## wurtzite BeSe
DFT (PBEsol) results
average volume per atom: 16.8 Å3/atom

## SrOsB4 (Cmmm, orthorhombic)
r2SCAN meta-GGA results
average volume per atom: 11.0 Å3/atom

## Sc2AlN3 (I4/mmm), +4.5% uniaxial strain along [001]
PET-OMAD-S (machine-learned potential) results
average volume per atom: 10.6 Å3/atom

## Ag2HgOBr2 (Cmc21)
r2SCAN+rVV10 results
average volume per atom: 23.6 Å3/atom

## 6H-SiC (P6_3mc, hexagonal), +0.8% (11-20) biaxial strain
DFT (PBEsol) results
average volume per atom: 10.5 Å3/atom
observed: unstrained SiC (6-layer polytype, P63mc): volume = 10.36 Å³/atom (diffraction)

## CaPd5 (P6/mmm)
DFT (PBEsol) results
average volume per atom: 17.5 Å3/atom
observed: volume = 16.15 Å³/atom (diffraction)

## NaCl-type LaTe, -3% (111) biaxial strain
DFT (PBE) results
average volume per atom: 33.9 Å3/atom
observed: unstrained LaTe (Fm-3m): volume = 33.32 Å³/atom (diffraction)

## Hf2TiVMo2 (P222_1, orthorhombic)
DFT (PBE) results
average volume per atom: 17.7 Å3/atom

## CsRb2TaTe5 (P2_1, monoclinic)
r2SCAN+rVV10 results
average volume per atom: 37.4 Å3/atom

## KSnCl3 (Pm-3m)
HSEsol results
average volume per atom: 33.1 Å3/atom

## RbAsF6 (R-3)
r2SCAN+rVV10 results
average volume per atom: 14.3 Å3/atom

## Ni7O8 (P4_332, cubic)
r2SCAN+U results
average volume per atom: 9.5 Å3/atom

## face-centered cubic Li
r2SCAN meta-GGA results
average volume per atom: 21.0 Å3/atom
observed: volume = 21.35 Å³/atom (diffraction)

## CuMg2Mn3O8 (C2/m)
r2SCAN meta-GGA results
average volume per atom: 10.5 Å3/atom

## Na2AgAuS2 (C2/c, monoclinic)
r2SCAN meta-GGA results
average volume per atom: 22.9 Å3/atom

## Na2SiH6 (P-3m1, trigonal)
r2SCAN meta-GGA results
average volume per atom: 9.4 Å3/atom

## ordered CdTe0.5Se0.5 (C2/m, monoclinic)
DFT (PBE) results
average volume per atom: 26.4 Å3/atom

## rutile GeO2 (P42/mnm)
DFT (PBEsol) results
average volume per atom: 9.4 Å3/atom
observed: volume = 9.26 Å³/atom (diffraction)

## CaF2-type PtGa2
RPBE results
average volume per atom: 18.6 Å3/atom
observed: volume = 17.21 Å³/atom (diffraction)

## Ga(H2PO2)3 (R-3c, rhombohedral)
r2SCAN meta-GGA results
average volume per atom: 15.5 Å3/atom

## ScMoCrGa (P4_2/mmc, tetragonal)
r2SCAN+rVV10 results
average volume per atom: 16.7 Å3/atom

## Al3SbAs2 (I-4m2, tetragonal)
DFT-LDA results
average volume per atom: 24.2 Å3/atom

## BeCO3 (P2_1, monoclinic)
HSE06 hybrid DFT results
average volume per atom: 9.2 Å3/atom

## Heusler LiNi2Sn
r2SCAN meta-GGA results
average volume per atom: 13.1 Å3/atom
observed: volume = 13.25 Å³/atom (diffraction)